fcc Al
functional: revPBE
volume: 16.3 Å³ per atom
experiment: volume = 16.41 Å³/atom (diffraction)

kappa-Al2O3
functional: r2SCAN, of the electrons alone, at long wavelengths
refractive index: 1.740
birefringence: 0.010
experiment: Al2O3 (corundum, R-3c): refractive index = 1.767 (ceramic, at 532 nm, prism coupling), size of the birefringence = 0.008 (single crystal, visible)

WSeTe, sheet, +2.25% uniaxial strain along a shortest lattice vector
functional: r²SCAN
lowest optical phonon at the zone centre (negative if imaginary): 138.9 cm⁻¹

copper manganese vanadium chloride Cu2MnVCl6 [R-3, No. 148]
functional: GGA-PBE
volume: 20.6 Å³ per atom

tantalum indium sulfide TaInS2 [P-6m2, No. 187]
functional: r²SCAN
energy of formation: -1.03 eV per atom

Sc2NiPt [Fm-3m]
functional: PBEsol, fully quasi-harmonic
mean linear thermal expansion at 300 K in the full quasi-harmonic approximation by PBEsol: 14.0 10⁻⁶/K

Na2CdS2 [Ibam]
functional: r²SCAN
density: 3.12 g/cm³
energy above competing phases: 43 meV/atom
cohesive energy: 2.90 eV/atom

B2 ScAg [Pm-3m, No. 221], P = 5 GPa
functional: GGA-PBEsol
lattice constant a: 3.328 Å
density: 6.885 g/cm³
mean distance to the nearest neighbour: 2.882 Å
shortest distance from Ag to its first shell of neighbours: 2.882 Å
longest distance from Ag to its first shell of neighbours: 2.882 Å
change in volume: -4.716 %
experiment: ScAg (CsCl type, Pm-3m) at ambient pressure: a = 3.412 Å (298 K)

B2 MgAg [Pm-3m], +4.5% biaxial strain in the (001) plane
functional: r²SCAN
remark: doubtful: the k-mesh, or the interpolation on it, may be too coarse
lowest optical phonon at the zone centre (negative if imaginary): 183.7 cm⁻¹

cubic BaF2 [Fm-3m, No. 225]
functional: GGA-PBE
mean electron mass: 0.49 electron masses

cesium manganese palladium fluoride Cs2MnPdF6 [Fm-3m, No. 225]
functional: r2SCAN+U
density: 5.48 g/cm³
energy above competing phases: 65 meV/atom

titanium molybdenum germanide TiMoGe2 [P4mm, No. 99]
functional: GGA-PBEsol
density of states within about 0.2 eV of the Fermi level: 0.476 states/eV per atom
mean Fermi velocity: 5.107 10⁵ m/s
shear modulus (Hill average): 91.40 GPa
Young's modulus (Hill average): 231.8 GPa
elastic constant C11: 259.9 GPa
elastic constant C12: 104.6 GPa

ThCr2Si2-type SrPd2Sb2 [I4/mmm]
functional: r²SCAN
computed band gap: 0.00 eV
experiment: band gap = 0 eV (a metal, no gap)

lithium gallium telluride LiGaTe2 [Pna2_1, No. 33]
functional: r2SCAN+rVV10
energy of formation: -0.71 eV per atom

pyrite-type MgSe2 [Pa-3, No. 205]
functional: r2SCAN, with polar phonons by Feynman's polaron
mass of the electrons' large polaron: 0.812 mₑ

indium aluminum phosphide In3AlP4 [P3m1, No. 156]
functional: GGA-PBEsol
volume: 24.1 Å³ per atom

SbOCl [P2_1/m, No. 11], start: r²SCAN
functional: GW (G0W0 from r2SCAN)
computed band gap: 4.00 eV

CaSn(BO3)2 [R-3]
functional: r2SCAN+rVV10
density: 4.21 g/cm³
energy above competing phases: -15 meV/atom
cohesive energy: 6.22 eV/atom
experiment: density = 4.2 g/cm³ (nordenskioldine, dolomite type, measured specific gravity)

Ba3Ge2N2 [P21/m]
functional: r2SCAN+rVV10
energy of formation: -0.81 eV per atom

Sr2Cu2Hg intermetallic [R-3m, No. 166]
functional: GGA-PBEsol
volume: 26.5 Å³ per atom

blue gold (AuIn2)
functional: phonons alone in PBEsol, at 300 K
mean free path of electrons at 300 K: 15.5 nm

spinel Sn3N4 [Fd-3m]
functional: r²SCAN
density-of-states mass of the electrons: 0.12 mₑ
electron mass in the lightest direction: 0.12 mₑ
electron mass in the heaviest direction: 0.12 mₑ
electrons' distance to the next band at their edge: 1.31 eV
density-of-states mass of the holes: 14.94 mₑ
hole mass in the lightest direction: 2.33 mₑ

TaWNb2 [Fm-3m]
functional: r²SCAN
lowest optical phonon at the zone centre (negative if imaginary): 142.3 cm⁻¹
electron-phonon coupling constant λ: 0.707
electrons' mean free path at 300 K: 5.300 nm

rock-salt BaTe [Fm-3m], +1% biaxial strain in the (110) plane
functional: WC
hole mass (harmonic mean over directions): 0.373 m_e

LiAsTeS [Pmc2_1, No. 26]
functional: r2SCAN+D4
computed least direct gap: 0.48 eV

cadmium lead sulfide CdPbS2 [P-4m2, No. 115]
functional: GGA-PBEsol
lowest optical phonon at the zone centre (negative if imaginary): 35.51 cm⁻¹

WMo2Te2O15 [R3c, No. 161]
functional: r²SCAN
density: 5.91 g/cm³
energy above competing phases: 50 meV/atom
cohesive energy: 4.93 eV/atom

MoSSe, isolated sheet, in-plane strain: +2%, biaxial
functional: GGA-PBEsol
hole mass (harmonic mean over directions): 3.110 m_e
energy relative to the unstrained cell: 10.80 meV/atom
mean in-plane stress, positive in tension: 2.948 N/m

Cu3Au-type PdCu3
functional: GGA-PBEsol
lowest optical phonon at the zone centre (negative if imaginary): 152.7 cm⁻¹
electron-phonon coupling constant λ: 0.114
electrons' mean free path at 300 K: 33.16 nm

thorium ruthenium silicide ThRu2Si2 [I4/mmm, No. 139]
functional: GGA-PBEsol
net moment: 0.00 μB per atom

BaAgP [P63/mmc]
functional: GGA-PBE
net moment: 0.00 μB per atom

cesium silver cadmium phosphide CsAgCd2P2 [C2/m, No. 12]
functional: r2SCAN+rVV10
density: 5.65 g/cm³
cohesive energy: 2.53 eV/atom